Computed values

[DFT-r2SCAN] Ba2MgTeO6 [Fm-3m] (remark: without LO-TO splitting): top optical phonon = 717 cm-1; vs measured: highest zone-centre phonon = 724 cm⁻¹ (powder, Raman)